DFT-PBEsol run on KTaO3 (space group R-3) finished: softest optical mode frequency at q = 0 (negative if unstable) = 94.96 cm⁻¹, lattice thermal conductivity at 300 K, averaged over x, y and z = 3.967 W m⁻¹ K⁻¹, 300 K lattice thermal conductivity (LTC) transverse to the c axis = 5.024 W m⁻¹ K⁻¹, lattice thermal conductivity in the c direction at 300 K = 1.853 W m⁻¹ K⁻¹, average lattice thermal conductivity of the isotopically pure crystal at 300 K = 3.972 W m⁻¹ K⁻¹ [experiment: KTaO3 (Pm-3m): thermal conductivity 13.4 W/(m K) (300 K, 3-omega), thermal conductivity 13.1 W/(m K) (300 K)]
RS-DDH run on Mg3MoN4 (space group Pmn21) finished: computed largest eigenvalue gap in the neighborhood of the Fermi level = 4.573 eV, computed energy gap between occupied and unoccupied states = 4.573 eV
DFT-r2SCAN run on CoAu2Sn4 (space group C2/m) finished: single-crystal elastic constant C46 = 26.7 GPa
DFT-HSE06 run on alpha-GaN, substitutional B on the Ga site next to substitutional C on the N site (remark: B_Ga–C_N(+3) has rearranged away from the named sites) finished: net spin magnetic moment ms at defect charge +3 = 0 μB
DFT-r2SCAN run on C40 VSi2 (space group P6422), (21-30) surface finished: E_surf = 2.31 J/m2
r2SCAN+rVV10 run on Cs2PdSe2 (space group Immm) finished: single-crystal elastic constant C44 = 13.6 GPa, single-crystal elastic constant C55 = 1.4 GPa, single-crystal elastic constant C66 = 26.0 GPa
DFT-r2SCAN run on pyrochlore Bi₂Sn₂O₇, (110)-plane biaxial strain: -2% (remark: doubtful) finished: hole conductivity effective mass (directional harmonic mean) = 2.672 m0
r2SCAN+rVV10 run on hexagonal AlSe (space group No. 186) finished: energy above the convex hull = 11 meV per atom, atomisation energy per atom = 4.04 eV/atom, crystal density = 3.52 g cm⁻³
DFT-r2SCAN run on CdSiP₂ chalcopyrite finished: single-crystal elastic constant C11 = 127 GPa, single-crystal elastic constant C12 = 58.6 GPa, single-crystal elastic constant C13 = 66.9 GPa, single-crystal elastic constant C33 = 109 GPa, single-crystal elastic constant C44 = 57.9 GPa, single-crystal elastic constant C66 = 54.0 GPa
DFT-PBEsol run on tetragonal Ta₁₃Nb₂(221) surface (space group No. 136) finished: E_surf = 2.85 J/m2
HSE06 + SOC run on α-Zr₂O(PO₄)₂ (space group No. 12), hole-type charge carriers finished: S at carrier concentration 1e+18 cm⁻³ and T = 300 K = 704 μV/K, S at carrier concentration 1e+19 cm⁻³ and T = 300 K = 506 μV/K, S at carrier concentration 1e+20 cm⁻³ and T = 300 K = 308 μV/K, S at carrier concentration 1e+21 cm⁻³ and T = 300 K = 125 μV/K
DFT-r2SCAN run on tetragonal La₂MnAu₃Ge₄ (space group No. 115) finished: magnitude of the Mn spin magnetic moment with spin-orbit coupling = 3.97 μB, total spin moment M_spin with spin–orbit coupling (SOC) = 4.23 μB per formula unit